First-principles data

crystal  space group  case  method  remark  result  experiment
Sr2CaF7  C2/m  -  DFT-r2SCAN  -  nearest neighbours (Ca–F) 2.30 Å; nearest neighbours (F–F) 2.43 Å; nearest neighbours (Sr–F) 2.48 Å  -
beta-TaRu  -  at 4.5 GPa  DFT (LDA)  -  density of states within about 0.2 eV of the Fermi level 1.458 states/eV per atom; mean Fermi velocity 3.683 10⁵ m/s  -
VMoP2  P-3m1  -  DFT-r2SCAN  -  elastic constant (C11) 313 GPa; elastic constant (C12) 101 GPa; elastic constant (C13) 151 GPa; elastic constant (C33) 453 GPa; elastic constant (C44) 230 GPa; elastic constant (C14) 4.4 GPa  -
SrGe(PO4)2  C2/m  CB electrons  HSE06 + spin-orbit coupling  -  Seebeck coefficient at 300 K (doping 1e+18 per cm³) -433 μV/K; Seebeck coefficient at 300 K (doping 1e+19 per cm³) -241 μV/K; Seebeck coefficient at 300 K (doping 1e+20 per cm³) -92 μV/K; Seebeck coefficient at 300 K (doping 1e+21 per cm³) -50 μV/K  -
tetragonal BaWO4  -  -  DFT-r2SCAN  -  electron Frohlich coupling 5.32; electron polaron binding 224 meV; hole Frohlich coupling 7.81; mean longitudinal polar phonon 39 meV  -
YAM (Y4Al2O9)  -  -  DFT-r2SCAN  -  energy above hull 20 meV/atom; cohesive energy 6.98 eV/atom; density 4.51 g/cm³  density = 4.497 g/cm³ (ceramic, 99.5% dense, spark plasma sintered at 1800 C, Archimedes)
TiPt3Zn2  P-3m1  -  DFT-r2SCAN  -  interband ε2 (3 eV) 14; interband ε2 (5 eV) 8.5  -
Nb9WO25  C2  -  r2SCAN+U  -  bulk over shear modulus 2.40; longitudinal sound speed 7.19 km/s; transverse sound speed 3.72 km/s; mean sound speed 4.16 km/s; Debye temperature 517 K; minimum lattice thermal conductivity 1.4 W/(m K)  -
BaSiTeO6  P312  at 600 K  DFT-r2SCAN  -  lattice thermal conductivity (a) 5.1 W/(m K); lattice thermal conductivity (b) 5.1 W/(m K); lattice thermal conductivity (c) 2.4 W/(m K)  -
Bi3Ni4ScO12  P1  -  r2SCAN+U+rVV10  -  density 8.23 g/cm³; energy above competing phases 40 meV/atom  -
interfacial tin impurity on silicon lattice sites, PtSi(001) on Si(001)  -  0.84×10¹⁴ per cm²  DFT-HSE06  an idealized interface; the same calculation in r2SCAN failed its lab check  electron barrier 0.98 eV; hole barrier 0.17 eV  -
SnO2  Fd-3m  -  DFT-HSE06  -  theoretical band gap 3.57 eV  SnO2 (rutile, P42/mnm): band gap = 3.8 eV (powder, UV-vis-NIR diffuse reflectance)
MgO  Fm-3m  Na on Mg's site next to Ti on Mg's site  DFT-r2SCAN  -  lowest energy found relative to the nearest pair (charge +1, 4.21 Å apart) 0.04 eV  -
Au2SbS2  C2/m  -  r2SCAN+rVV10  without LO-TO splitting  highest zone-center phonon frequency 360 cm-1  -
K2MnNb6Cl18  R-3  -  r2SCAN+U  -  highest phonon frequency 369 cm-1; mean phonon frequency 188 cm-1; Debye temperature of the mean phonon frequency 360 K; widest phonon gap 22 cm-1; zero point energy 34.9 meV/atom; isochoric specific heat at 298 K 0.468 J/(g K)  -
Na3Li2Fe3Zr4O15  P-62m  -  DFT-HSE06  -  theoretical least direct gap 3.32 eV  -
TaZn2  Fd-3m  -  DFT-r2SCAN  -  states at the Fermi level 0.38 per eV per atom  -
Si19.2B10.8Al6.1O63.8 glass  -  -  r2SCAN with HSE06's shift  a learned potential made the glass  theoretical Tauc gap 7.323 eV; refractive index at 633 nm 1.477  -
cubic Ca2Si  -  (110) slab  DFT-r2SCAN  -  surface energy 0.73 J/m2  -
HfPd  P4/nmm  +1.5% biaxial strain in the (110) plane  DFT-r2SCAN  -  strain normal to the (110) plane -1.034 %  -
Au3GeSb  P-1  (010) slab, 18.7 Å film  MACE-MPA-0 (machine-learned potential)  doubtful  surface energy 0.26 J/m2  -
KLiSbBr6  P312  -  r2SCAN+rVV10 shifted to the HSE06 gap  -  theoretical onset above band gap 0.15 eV; onset of direct absorption at 10 per μm 0.81 eV; direct absorption at 589 nm 3.9 per μm; efficiency of an ideal solar cell 0.5 μm thick by direct absorption 8.3 %  -
CsRb2Ir3S6  Cm  +2% biaxial strain in the (001) plane, other dimensions held  DFT-HSE06  -  theoretical band gap 2.28 eV  -
Sr2LaNbN4  Pmn21  -  DFT-r2SCAN  -  electronic permittivity 5.54; ionic permittivity 8.73; refractive index 2.35; birefringence 0.151; reflectance below the gap 0.163; electronic polarisability 22.4 Å³ per formula unit  -
Hf3TiCr2Si4  Amm2  -1% uniaxial strain along [100]  DFT-HSE06  -  theoretical band gap 0.00 eV  -
Cs2KNpF6  R-3m  -  DFT-r2SCAN  -  sizes of spin moments (with spin-orbit coupling, Np) 3.27 μB; net spin moment (with spin-orbit coupling) 3.87 μB per formula unit  -
CdPbO3  R-3  -  SevenNet-0 (machine-learned potential)  -  formation energy -0.99 eV/atom  -
Sr2ZrRuO6  Fm-3m  -  DFT-r2SCAN  -  nearest neighbours (Ru–O) 1.97 Å; nearest neighbours (Zr–O) 2.06 Å; nearest neighbours (Sr–O) 2.85 Å  -
film of marcasite-type CuSe2(010) on monoclinic HgCdO2(010)  -  -  r2SCAN+rVV10  -  shortest distance across 2.10 Å; interface dipole 0.38 eV  -
BaIn2  Imma  +1.5% biaxial strain in the (001) plane, other dimensions held  DFT-HSE06  -  lowest optical phonon at the zone centre (negative if imaginary) 59.78 cm⁻¹  -
YbFeGe  C2/m  -  DFT-r2SCAN  -  volume 19.5 Å³/atom  volume = 18.36 Å³/atom (diffraction)
film of trigonal ZrTe2(0001) on tetragonal TlAlF4(001)  -  -  r2SCAN+rVV10  -  shortest distance across 3.61 Å; interface dipole 0.0696 eV  -